1. tetragonal BaAl₂Te₄ (P4/nbm), Al self-interstitial: r2SCAN+rVV10 with HSE06 band edges (remark: further charges may be stable) ZPL energy for electron capture by the +2 charge state 2.03 eV, Franck–Condon shift for electron capture at charge +2 0.54 eV, average phonon energy for electron capture in charge state +2 22 meV, Huang–Rhys factor S (lower bound, electron capture, q = +2) 23.9, classical activation energy for non-radiative electron capture by a centre of charge +2 1.05 eV, luminescence band maximum for radiative capture of an electron by the defect with charge +2 1.50 eV
2. tetragonal ordered Cd₀.₂₅Zn₀.₇₅S (I4̄2m): r2SCAN+rVV10 theoretical energy gap 2.29 eV [experiment: Cd0.25Zn0.75S (alloy, P63mc): band gap 3.2 eV (film, optical absorption)]
3. orthorhombic FeCoB₂ (Imm2), on the lattice of FeRuB2: r2SCAN magnetization M 0.53 μB per atom
4. tetragonal LaYMgZn (P4mm): r2SCAN g(EF) 0.93 per eV per atom